DFT results

compound; symmetry; measured; theory; volume [Å³ per atom]
Ba2CuF6; C2/m; Ba2CuF6 (Cmce): volume 15.09 Å³/atom (diffraction); r2SCAN; 14.5